DFT-r2SCAN predicts that Nb2V4Ga3N3 (niobium vanadium gallium nitride) in C2/c, no. 15 has a 4d-projected local density of states at the Fermi level per eV per niobium atom of 0.56, a 3d-projected local density of states at the Fermi level per eV per vanadium atom of 0.80, a 4s-projected local density of states at the Fermi level per eV per gallium atom of 0.024, a 4p-projected local density of states at the Fermi level per eV per gallium atom of 0.092 and a 2p-projected local density of states at the Fermi level per eV per nitrogen atom of 0.087.
r²SCAN+rVV10 gives MnPtSe4 in P2/m an electron affinity of an isolated layer of 4.86 eV, a monolayer thickness t (top to bottom atomic plane) of 2.76 Å, a basal spacing of the crystal of 5.65 Å and a shortest interatomic distance between layers of 3.56 Å.
DFT-r2SCAN gives intermetallic Pd9Au2In in P4/mmm, no. 123 a N(EF) with SOC of 0.96 per eV per atom.
DFT-r2SCAN predicts that intermetallic Ca4ZnGa in P4/mmm, no. 123 has a cell volume per atom of 30 Å³/atom.
DFT-r2SCAN predicts that the (101) surface of Bi5Ti2Ta15Nb2O54 in P1 has a γ_surf of 1.0 J/m2.
DFT-r2SCAN predicts that AuZn6Ga2 in Immm has an Im ε_inter at ħω = 0.5 eV of 116, an Im ε_inter at ħω = 0.75 eV of 57, an Im ε_inter at ħω = 1 eV of 43, an Im ε_inter at ħω = 1.25 eV of 28, an Im ε_inter at ħω = 1.5 eV of 20 and an Im ε_inter at ħω = 2 eV of 14.
In experiments on CuO2Sr (Cmcm), the highest zone-centre phonon is 580 cm⁻¹ (single crystal, polarized far-infrared reflectivity fit). PET-MAD-S 1.6 (machine-learned potential) gives orthorhombic CuO2Sr (remark: without LO-TO splitting) a highest-frequency Γ mode without LO–TO splitting of 571 cm-1.
vdW-DF2 gives intermetallic Ti7Co6 in R-3m, no. 166 a density of states within about 0.4 eV of the Fermi energy of 1.111 states/eV per atom.
DFT-r2SCAN predicts that La2Sc2As2O in I4/mmm has a width of the energy range where the principal components of Re ε differ in sign of 0.00 eV and an average interband contribution to Im(ε) in the 800–2500 nm range of 22.
DFT-r2SCAN predicts that the random-alloy phase of In0.5Rh1.5O3 in R-3c, no. 167 has a heat of mixing of 40.5 meV per atom, a solid-solution interaction parameter W of 0.540 eV per shared site, a calculated density of 7.77 g/cm^3 and a relative volume of mixing ΔV_mix/V_Vegard of 0.1 %.
DFT-r2SCAN gives intermetallic Y6Au5Ga in Immm, no. 71 a wavelength of the reflectance dip of 400 nm and a dip reflectivity R_dip of 37 %.
PET-OMat-S (machine-learned potential) gives Li3H3As2 in Pm (remark: without LO-TO splitting) a highest-frequency Γ mode without LO–TO splitting of 2060 cm-1.
DFT-r2SCAN gives CdBe2Se3 (cadmium beryllium selenide) in Fdd2, no. 43 (at 600 kelvin) a frequency at 50% cumulative lattice thermal conductivity of 33 cm-1 and a frequency at 90% cumulative lattice thermal conductivity of 118 cm-1.
r²SCAN+rVV10 predicts that S3SeTi2 in R-3m, no. 166 has a Ti 3d orbital occupancy per atom of 2.6, a Se 4p orbital occupancy per atom of 4.4, an EF-referenced center of mass of the occupied Se 4p partial DOS of -2.72 eV, a S 3p orbital occupancy per atom of 4.6 and an EF-referenced center of mass of the occupied S 3p partial DOS of -3.13 eV.
DFT-r2SCAN gives intermetallic YbZnSn in P63mc, no. 186 an intensity reflection coefficient at 450 nm of 62 %, an intensity reflection coefficient at 550 nm of 60 %, an intensity reflection coefficient at 633 nm of 48 % and an intensity reflection coefficient at 650 nm of 47 %.
r²SCAN+rVV10 gives K2BiScTe4 (potassium bismuth scandium telluride) in P2/m, no. 10 a specific heat cv at 298 K of 0.231 J g⁻¹ K⁻¹.
PET-OMat-S (machine-learned potential) gives intermetallic Sc2Cu2Ga in P4/mbm, no. 127 a cell volume per atom of 17 Å³/atom.
HSE06 + spin-orbit coupling predicts that holes in BaPt2S3 in P41212 has a maximum PF/τ at 300 K of 7.2 ×10¹⁰ W/(m K² s), a maximum PF/τ at 600 K of 21 ×10¹⁰ W/(m K² s) and a maximum PF/τ at 900 K of 32 ×10¹⁰ W/(m K² s).
DFT-r2SCAN gives intermetallic SrFeAl9 in P63/mmc, no. 194 a net spin moment of 0.0 Bohr magnetons per atom.
DFT-r2SCAN gives intermetallic TiBe3 in R-3m, no. 166 an intensity reflection coefficient at 450 nm of 50 %, an intensity reflection coefficient at 550 nm of 51 %, an intensity reflection coefficient at 633 nm of 53 % and an intensity reflection coefficient at 650 nm of 54 %.
DFT-PBEsol predicts that Mn3SnGe2 in P6/mmm has a net spin moment of 0.9 Bohr magnetons per atom.
TM gives a neutral In vacancy (12-fold site) in IrIn3 in Cmcm (24-atom cell) a density of states within about 0.4 eV of the Fermi energy of 0.425 states/eV per atom.
G0W0+BSE gives CsMgRhCl6 in P312 an EX (lowest bright state) of 4.240 eV.
vdW-DF2 predicts that BeZnTe2 in Pmn21 (-2.4% uniaxial strain along [001]) has a calculated Eg of 1.6 eV.